First-principles data

Q: What does PET-OMat, harmonic, at constant volume, on a structure that the potential relaxed and DFT didn't give for Ti3HfO5 (space group C2/m)?
A: The harmonic heat capacity at 298 K by a learned potential is 176.4 J/(mol K).

Q: What does PBEsol+DMFT give for a (100)-oriented surface of Ga5MoSc2 (space group I4mm) (12.3 Å film)?
A: The electronic heat capacity coefficient γ is 12.208 mJ/(mol K²).

Task: estimate the GGA-PBEsol result for TiSi2-type Al2Ru.
Answer: lowest optical phonon at the zone centre (negative if imaginary) 133.0 cm⁻¹, mean linear thermal expansion coefficient at 300 K 8.049 10⁻⁶/K, mean Grüneisen parameter at 300 K 1.670, heat capacity at constant pressure at 300 K 65.04 J/(mol K) and entropy at 298.15 K 65.34 J/(mol K)
Experimentally, it has a heat capacity of 62.01 J/(mol K) (orthorhombic TiSi2 type, ceramic, 300 K, laser flash).

Task: estimate the r²SCAN+rVV10 result for wurtzite MgTe.
Answer: volume at 300 K 33.62 Å³/atom, density at 300 K 3.75 g/cm³, static bulk modulus 39 GPa, bulk modulus at 0 K 38 GPa, bulk modulus at 300 K 38 GPa and heat capacity at constant pressure at 300 K 47.0 J/(mol K)
As measured, it has a volume of 32.42 Å³/atom (diffraction) and a density of 3.81 g/cm³ (β, wurtzite).

Q: What does r²SCAN, harmonic give for YAP (AlYO3)?
A: The vibrational entropy at 298 K by r2SCAN is 76.5 J/(mol K), the highest phonon at Γ without the LO shift by r2SCAN is 737 cm⁻¹, the most imaginary phonon (negative, or 0 if there is none) by r2SCAN is 0 cm⁻¹, the lowest optical phonon at Γ (negative if imaginary) by r2SCAN is 130 cm⁻¹, the mean phonon frequency by r2SCAN is 406 cm⁻¹ and the zero-point energy by r2SCAN is 75.5 meV per atom.

Q: What does PBEsol+DMFT give for Fe2RhRuP4 (space group Pm)?
A: The electronic heat capacity coefficient γ is 12.008 mJ/(mol K²).

Task: estimate the r2SCAN meta-GGA result for Zn3AuNa2 (space group R-3m).
Answer: energy above hull 33 meV/atom, cohesive energy 1.86 eV/atom, states at Fermi level 0.45 per eV per atom, unenhanced Sommerfeld coefficient 6.36 mJ/(mol K²), density 6.65 g/cm³ and formation energy with spin-orbit coupling -0.194 eV/atom

Q: What does r2SCAN meta-GGA give for Sn2NiMg2 (space group C2/m)?
A: The energy above hull is 81 meV/atom, the cohesive energy is 3.08 eV/atom, the states at Fermi level is 0.38 per eV per atom, the unenhanced Sommerfeld coefficient is 4.50 mJ/(mol K²), the density is 5.53 g/cm³ and the formation energy with spin-orbit coupling is -0.162 eV/atom.

Q: What does GGA-PBEsol give for NbPt2 (space group Immm)?
A: The lowest optical phonon at the zone centre (negative if imaginary) is 107.7 cm⁻¹, the mean linear thermal expansion coefficient at 300 K is 7.504 10⁻⁶/K, the mean Grüneisen parameter at 300 K is 2.381, the heat capacity at constant pressure at 300 K is 73.98 J/(mol K) and the entropy at 298.15 K is 109.23 J/(mol K).

Q: What does r2SCAN meta-GGA give for Ir6MnNb (space group P-6m2)?
A: The energy above hull is 47 meV/atom, the cohesive energy is 6.97 eV/atom, the states at Fermi level is 0.55 per eV per atom, the unenhanced Sommerfeld coefficient is 10.40 mJ/(mol K²), the density is 18.7 g/cm³ and the formation energy with spin-orbit coupling is -0.418 eV/atom.

Q: What does r2SCAN meta-GGA give for tetragonal PdO (space group P4_2/mmc)?
A: The mean linear thermal expansion coefficient at 300 K is 5.099 10⁻⁶/K, the mean Grüneisen parameter at 300 K is 1.045, the heat capacity at constant pressure at 300 K is 38.48 J/(mol K) and the entropy at 298.15 K is 40.60 J/(mol K).
As measured, it has a linear thermal expansion coefficient of 6.7 10⁻⁶/K (tetragonal, along a, 293 to 1023 K), a heat capacity of 31.4 J/(mol K) (298 K) and a standard entropy of 39.3 J/(mol K) (298 K).

Task: estimate the r²SCAN+rVV10 result for InY4Te2Se (space group P2/m).
Answer: energy above hull 46 meV/atom, cohesive energy 4.92 eV/atom, states at Fermi level 0.42 per eV per atom, unenhanced Sommerfeld coefficient 7.92 mJ/(mol K²), density 5.97 g/cm³ and formation energy with spin-orbit coupling -1.449 eV/atom

Task: estimate the a learned potential, harmonic, on a structure that the potential relaxed and DFT didn't result for AlNa2KF6 (space group R3).
Answer: ratio of the lowest phonon gap's upper edge to its lower (1 if there is no gap) by a learned potential 1.04, zero-point energy by a learned potential 52.0 meV per atom and vibrational entropy at 298 K by a learned potential 250 J/(mol K)

Task: estimate the r2SCAN meta-GGA result for ZnRhZr2 (space group P4/mmm).
Answer: energy above hull 75 meV/atom, cohesive energy 5.09 eV/atom, states at Fermi level 0.71 per eV per atom, unenhanced Sommerfeld coefficient 6.72 mJ/(mol K²) and density 8.08 g/cm³

Task: estimate the PBEsol+DMFT result for a (110)-oriented surface of ordered TaW0.5Mo0.5 (space group P4/mmm) (4.5 Å film).
Answer: electronic heat capacity coefficient γ 7.240 mJ/(mol K²)

Task: estimate the r²SCAN+rVV10, harmonic result for Y6CaTe8 (space group Fm-3m).
Answer: ratio of the lowest phonon gap's upper edge to its lower (1 if there is no gap) by r2SCAN 1.07, zero-point energy by r2SCAN 21.6 meV per atom and vibrational entropy at 298 K by r2SCAN 630 J/(mol K)